Simulation summary

LaRhSn (P-62m) was studied in Eliashberg theory (on r2SCAN's linear response, with PBEsol's spin-orbit correction), where its linear specific heat coefficient γel (r2SCAN, incl. any SOC correction) equals 13.72 mJ/(mol K²), its anisotropic Eliashberg Tc (r2SCAN, with any spin-orbit correction) equals 7.2 K, its r2SCAN electron-phonon coupling constant λ including any spin-orbit correction equals 0.95, its Tc (iso. Eliashberg, r2SCAN, incl. any SOC correction) equals 6.6 K, its relative spread of the superconducting gap over the Fermi surface (r2SCAN, with any SOC correction) equals 29 % and its intrinsic London penetration depth from r²SCAN, with any correction for spin-orbit coupling equals 105 nm. In the lab, it shows a Sommerfeld coefficient of 8.79 mJ/(mol K²) (ZrNiAl type, single crystal, fit over 2-15 K, specific heat). Within Eliashberg theory (on r2SCAN's linear response, with PBEsol's spin-orbit correction), CaIrSi3 (I4mm) is found to have a linear specific heat coefficient γel (r2SCAN, incl. any SOC correction) of 7.16 mJ/(mol K²), an anisotropic Eliashberg Tc (r2SCAN, with any spin-orbit correction) of 4.0 K, an electron-phonon coupling constant of 0.62, a superconducting critical temperature Tc from the isotropic Eliashberg equations of 3.7 K, a relative spread of the superconducting gap over the Fermi surface (r2SCAN, with any SOC correction) of 41 % and an intrinsic London penetration depth from r²SCAN, with any correction for spin-orbit coupling of 58 nm. As measured, it has a Sommerfeld coefficient of 6.6 mJ/(mol K²) (from 0.35 to 5 K, by heat capacity, on single crystals), an electron–phonon coupling constant of 0.56 (noncentrosymmetric tetragonal, CeIrSi3 structure type, single crystal, by McMillan's formula, specific heat with McMillan inversion) and a superconducting temperature of 3.6 K (from the specific heat's onset, on a multiphase polycrystal). Within r2SCAN with the coupling to phonons, YAl2Si2 (P-3m1) is found to have a linear specific heat coefficient γel (r2SCAN, incl. any SOC correction) of 4.63 mJ/(mol K²). When YAl2Si2 (P-3m1) is measured, the Sommerfeld coefficient is 5.9 mJ/(mol K²) (CaAl2Si2 type, polycrystal, trace of Al impurity, relaxation calorimetry). Within r2SCAN with the coupling to phonons, NbGe2 (P6222) (spin-orbit: if heavy) is found to have a linear specific heat coefficient γel (r2SCAN, incl. any SOC correction) of 7.04 mJ/(mol K²). In the lab, NbGe2 (P6222) shows a Sommerfeld coefficient of 7.35 mJ/(mol K²) (by heat capacity, on a single crystal). YB2C2 (P4/mbm) was studied in r2SCAN with the coupling to phonons, where its linear specific heat coefficient γel (r2SCAN, incl. any SOC correction) equals 3.17 mJ/(mol K²). Measurements on it find a Sommerfeld coefficient of 3.15 mJ/(mol K²) (below 1.6 K, by heat capacity, on a textured polycrystal). Within r2SCAN with the coupling to phonons, rock-salt ZrN (spin-orbit: if heavy) is found to have a linear specific heat coefficient γel (r2SCAN, incl. any SOC correction) of 2.82 mJ/(mol K²). Experimentally, it has a Sommerfeld coefficient of 2.66 mJ/(mol K²) (B1, low-temperature specific heat). hcp Ru (P63/mmc) was studied in r2SCAN with the coupling to phonons, where its linear specific heat coefficient γel (r2SCAN, incl. any SOC correction) equals 2.67 mJ/(mol K²). Measurements on Ru (P63/mmc) find a Sommerfeld coefficient of 2.8 mJ/(mol K²) (A3). Within r2SCAN with the coupling to phonons, D023 ZrAl3 (I4/mmm) is found to have a linear specific heat coefficient γel (r2SCAN, incl. any SOC correction) of 2.65 mJ/(mol K²). In experiments on it, the Sommerfeld coefficient is 2.7 mJ/(mol K²) (tetragonal). Within r2SCAN with the coupling to phonons, Y5Si3 (P63/mcm) is found to have a linear specific heat coefficient γel (r2SCAN, incl. any SOC correction) of 12.68 mJ/(mol K²). Experiment gives Y5Si3 (P63/mcm) a Sommerfeld coefficient of 22.16 mJ/(mol K²) (low-temperature specific heat). Within r2SCAN with the coupling to phonons, CrB-type NbB is found to have a linear specific heat coefficient γel (r2SCAN, incl. any SOC correction) of 1.35 mJ/(mol K²). Experiment gives it a Sommerfeld coefficient of 1.55 mJ/(mol K²). Within r2SCAN with the coupling to phonons, ScS (P63/mmc) is found to have a linear specific heat coefficient γel (r2SCAN, incl. any SOC correction) of 2.40 mJ/(mol K²). In the lab, ScS (Fm-3m) shows a Sommerfeld coefficient of 5.16 mJ/(mol K²) (below 9 K, from the specific heat, on a polycrystal). Within r2SCAN with the coupling to phonons, Be (R-3m) (spin-orbit: if heavy) is found to have a linear specific heat coefficient γel (r2SCAN, incl. any SOC correction) of 0.14 mJ/(mol K²). Experiment gives Be (hex, P63/mmc) a Sommerfeld coefficient of 0.17 mJ/(mol K²).